Computed values

We ran r2SCAN, harmonic on tetragonal Hf2MoSi2 (P4/mbm) and found that its r2SCAN ratio of the top to the bottom of the first phonon gap (1 if gapless) is 1.14, its zero-point energy (r2SCAN) is 43.3 meV/atom and its lattice vibrational entropy (r2SCAN, T = 298 K) is 136.5 J/(mol K).
When rhombohedral Ti2AlC (R-3m) is calculated with PBEsol+DMFT, the linear specific heat coefficient γ is 3.448 mJ/(mol K²). When Ti2AlC (MAX phase, P63/mmc) is measured, the Sommerfeld coefficient is 4.6 mJ/(mol K²) (low-temperature heat capacity).
We ran r2SCAN+rVV10 on amorphous tin aluminum indium oxide (Al/(Sn+Al+In) = 0.23, In/(Sn+Al+In) = 0.19) (remark: a learned potential made the glass) and found that its vibrational entropy at 300 K is 2.24 k_B per atom and its zero-point energy per atom is 72.1 meV/atom.
We ran GGA-PBEsol on cubic NiAl (P213) and found that its min. optical phonon freq. at Γ (imag. as negative) is 158.5 cm^-1, its directionally averaged linear coefficient of thermal expansion (CTE) at 300 K is 10.35 ×10⁻⁶ K⁻¹, its Gruneisen gamma at 300 K is 1.688, its C_p(300 K) is 44.90 J/(mol K) and its entropy at 298.15 K is 47.62 J/(mol K). In the lab, NiAl (CsCl type, Pm-3m) shows a standard entropy of 12.93 cal/(mol K) (298 K). In the lab, NiAl (Pm-3m) shows a linear thermal expansion coefficient of 14.5 10⁻⁶/K (mean up to 600 C) and a heat capacity of 10.984 cal/(mol K) (298 K).
We ran r2SCAN, harmonic, at constant volume on hexagonal Ni3ZnSi2 (P6/mmm) (element: Zn) and found that its harmonic phonon specific heat C_ph at 298 K using the r2SCAN functional is 133.2 J/(mol K).
When Ca3Cu4Zn4 (I-43m) is calculated with r²SCAN, the energy above the hull (EAH) is 26 meV/atom, the cohesive energy E_c is 2.72 eV atom⁻¹, the DOS(E_F) is 0.37 per eV per atom, the Sommerfeld constant without mass enhancement is 9.7 mJ/(mol K²) and the crystallographic density D_x is 5.07 g cm⁻³.
We ran r²SCAN on cementite-type Co3C and found that its vib. entropy (50 K) is 4.0 J/(mol K), its vib. entropy (100 K) is 21.2 J/(mol K), its vib. entropy (200 K) is 60.8 J/(mol K), its vib. entropy (298 K) is 92.4 J/(mol K), its vib. entropy (600 K) is 156.0 J/(mol K) and its vib. entropy (1000 K) is 205.6 J/(mol K).
We ran PBEsol+DMFT on RhAl7 (P4/mmm) and found that its linear specific heat coefficient γ is 6.336 mJ/(mol K²).
We ran r²SCAN on rhombohedral Ni2S3 (R-3c) and found that its energy above the hull (EAH) is 94 meV/atom, its cohesive energy E_c is 4.01 eV atom⁻¹, its DOS(E_F) is 0.33 per eV per atom, its Sommerfeld constant without mass enhancement is 3.95 mJ/(mol K²) and its crystallographic density D_x is 4.77 g cm⁻³.
When La3WC3 (Cmcm) is calculated with r²SCAN, the energy above the hull (EAH) is 18 meV/atom, the cohesive energy E_c is 6.35 eV atom⁻¹, the DOS(E_F) is 0.26 per eV per atom, the Sommerfeld constant without mass enhancement is 4.27 mJ/(mol K²), the crystallographic density D_x is 7.48 g cm⁻³ and the energy of formation including the spin-orbit interaction is -0.255 eV atom⁻¹.
When monoclinic Tc2PdPt8 (C2/m) is calculated with r2SCAN, harmonic, the lattice vibrational entropy (r2SCAN, T = 298 K) is 407 J/(mol K), the max. phonon frequency at q = 0 (r2SCAN, without NAC) is 222 cm^-1, the most negative vibrational frequency with the r2SCAN meta-GGA (0 if all frequencies are real) is 0 cm^-1, the lowest zone-center optical phonon frequency from r2SCAN (imaginary modes shown as negative) is 85 cm^-1, the mean vibrational frequency from the r²SCAN functional is 138 cm^-1 and the zero-point energy (r2SCAN) is 25.7 meV/atom.
We ran PET-OMAD-S (machine-learned potential) on tetragonal GaAl3As4 (I-42m) and found that its min. optical phonon freq. at Γ (imag. as negative) is 82.84 cm^-1, its directionally averaged linear coefficient of thermal expansion (CTE) at 300 K is 3.967 ×10⁻⁶ K⁻¹, its Gruneisen gamma at 300 K is 0.484, its C_p(300 K) is 180.00 J/(mol K) and its entropy at 298.15 K is 238.24 J/(mol K).
We ran r²SCAN on BaPd3 (R-3m) and found that its energy above the hull (EAH) is 0.0 meV/atom, its cohesive energy E_c is 4.10 eV atom⁻¹, its DOS(E_F) is 0.78 per eV per atom, its Sommerfeld constant without mass enhancement is 7.36 mJ/(mol K²) and its crystallographic density D_x is 9.30 g cm⁻³.
We ran GGA-PBEsol on hexagonal CrAl5 (P6322) and found that its min. optical phonon freq. at Γ (imag. as negative) is 152.1 cm^-1, its directionally averaged linear coefficient of thermal expansion (CTE) at 300 K is 12.03 ×10⁻⁶ K⁻¹, its linear thermal expansion coefficient perpendicular to the c axis at 300 K is 12.62 ×10⁻⁶ K⁻¹, its linear thermal expansion coefficient parallel to the c axis at 300 K is 10.85 ×10⁻⁶ K⁻¹, its Gruneisen gamma at 300 K is 1.685 and its C_p(300 K) is 134.04 J/(mol K).
We ran r²SCAN on orthorhombic TaRuB (Pmma) and found that its energy above the hull (EAH) is 15 meV/atom, its cohesive energy E_c is 7.48 eV atom⁻¹, its DOS(E_F) is 0.53 per eV per atom, its Sommerfeld constant without mass enhancement is 3.72 mJ/(mol K²), its crystallographic density D_x is 13.41 g cm⁻³ and its energy of formation including the spin-orbit interaction is -0.672 eV atom⁻¹.
When orthorhombic Ba3AlAs3 (Cmce) is calculated with r2SCAN+rVV10, the vib. entropy (50 K) is 50.4 J/(mol K), the vib. entropy (100 K) is 125.3 J/(mol K), the vib. entropy (200 K) is 226.8 J/(mol K), the vib. entropy (298 K) is 292.6 J/(mol K), the vib. entropy (600 K) is 411.6 J/(mol K) and the vib. entropy (1000 K) is 500.5 J/(mol K).
We ran r²SCAN on tetragonal La4Rh (I41/amd) and found that its cohesive energy E_c is 4.62 eV atom⁻¹, its DOS(E_F) is 0.91 per eV per atom, its Sommerfeld constant without mass enhancement is 10.75 mJ/(mol K²) and its crystallographic density D_x is 6.26 g cm⁻³.
We ran r2SCAN+DMFT at 600 K with a fixed double counting on orthorhombic YCo2GaC (Cmcm) and found that its magnetic-ion contribution to the states at the poorer edge of the DMFT gap (0 if there is no gap or a wide band sets it) is 0.00 % and its electronic heat capacity coefficient by DMFT is 9.75 mJ/(mol K²).
When Ca6FeN5 (P63/mcm) is calculated with r²SCAN, the vib. entropy (50 K) is 14 J/(mol K), the vib. entropy (100 K) is 65 J/(mol K), the vib. entropy (200 K) is 180 J/(mol K), the vib. entropy (298 K) is 272 J/(mol K), the vib. entropy (600 K) is 462 J/(mol K) and the vib. entropy (1000 K) is 610 J/(mol K).
When CsZn2(BO3)Cl2 (R32) is calculated with r²SCAN, the vib. entropy (50 K) is 48.6 J/(mol K), the vib. entropy (100 K) is 108.9 J/(mol K), the vib. entropy (200 K) is 199.8 J/(mol K), the vib. entropy (298 K) is 264.6 J/(mol K), the vib. entropy (600 K) is 397.8 J/(mol K) and the vib. entropy (1000 K) is 505.8 J/(mol K).
When Pd2Si3 (P63/mmc) is calculated with PBEsol+DMFT, the linear specific heat coefficient γ is 3.170 mJ/(mol K²).
We ran r²SCAN on tetragonal MgGa6Al (P4/mmm) and found that its energy above the hull (EAH) is 106 meV/atom, its cohesive energy E_c is 2.75 eV atom⁻¹, its DOS(E_F) is 0.35 per eV per atom, its Sommerfeld constant without mass enhancement is 6.64 mJ/(mol K²) and its crystallographic density D_x is 5.57 g cm⁻³.
When amorphous SiCaON (34.1 at.% Si, 3.4 at.% Ca, 44.4 at.% O and 18.1 at.% N) is calculated with r2SCAN+rVV10 (remark: a learned potential made the glass), the vibrational entropy at 300 K is 1.58 k_B per atom and the zero-point energy per atom is 104 meV/atom.
We ran r²SCAN on VWMoCr (F-43m) and found that its energy above the hull (EAH) is 96 meV/atom, its cohesive energy E_c is 5.43 eV atom⁻¹, its DOS(E_F) is 0.62 per eV per atom, its Sommerfeld constant without mass enhancement is 5.88 mJ/(mol K²), its crystallographic density D_x is 11.17 g cm⁻³ and its energy of formation including the spin-orbit interaction is 0.016 eV atom⁻¹.
When a (100)-oriented surface of tetragonal Ta2MoGa2 (P4/mbm) (film thickness 6.7 Å) is calculated with PBEsol+DMFT, the linear specific heat coefficient γ is 11.190 mJ/(mol K²).
We ran r2SCAN+U on monoclinic SrLaFe2O6 (P21/m) and found that its energy above the hull (EAH) is 7 meV/atom, its DOS(E_F) is 0.13 per eV per atom, its Sommerfeld constant without mass enhancement is 3.0 mJ/(mol K²) and its crystallographic density D_x is 6.11 g cm⁻³.
When PtCoZnGa (F-43m) is calculated with PBEsol+DMFT (remark: not the ground state), the linear specific heat coefficient γ is 17.608 mJ/(mol K²).
We ran PBEsol+DMFT on C15 TaV2 (Fd-3m) and found that its linear specific heat coefficient γ is 16.794 mJ/(mol K²).
When hexagonal Zr5Ir3 (P63/mcm) is calculated with r²SCAN, the V(300 K) is 19.50 Å^3/atom, the theoretical density at a temperature of 300 K is 10.99 g cm⁻³, the bulk modulus without zero-point or thermal effects is 165 GPa, the B(0 K) is 163 GPa, the B(300 K) is 159 GPa and the constant-pressure heat capacity at 300 K is 201.6 J/(mol K). Experimentally, Zr5Ir3 (P6122) has a volume of 20.09 Å³/atom (diffraction).
We ran r²SCAN on CuZrNS (R-3m) and found that its vib. entropy (50 K) is 9.2 J/(mol K), its vib. entropy (100 K) is 31.2 J/(mol K), its vib. entropy (200 K) is 72.0 J/(mol K), its vib. entropy (298 K) is 103.2 J/(mol K), its vib. entropy (600 K) is 166.4 J/(mol K) and its vib. entropy (1000 K) is 216.0 J/(mol K).
When SrLa2Zn2Ga2 (R-3m) is calculated with r²SCAN, the energy above the hull (EAH) is 71 meV/atom, the cohesive energy E_c is 3.08 eV atom⁻¹, the DOS(E_F) is 0.20 per eV per atom, the Sommerfeld constant without mass enhancement is 3.29 mJ/(mol K²) and the crystallographic density D_x is 6.06 g cm⁻³.
We ran r2SCAN+rVV10 on hexagonal W3MoTe6Se2 (P-6m2) and found that its vib. entropy (50 K) is 48 J/(mol K), its vib. entropy (100 K) is 149 J/(mol K), its vib. entropy (200 K) is 312 J/(mol K), its vib. entropy (298 K) is 422 J/(mol K), its vib. entropy (600 K) is 625 J/(mol K) and its vib. entropy (1000 K) is 776 J/(mol K).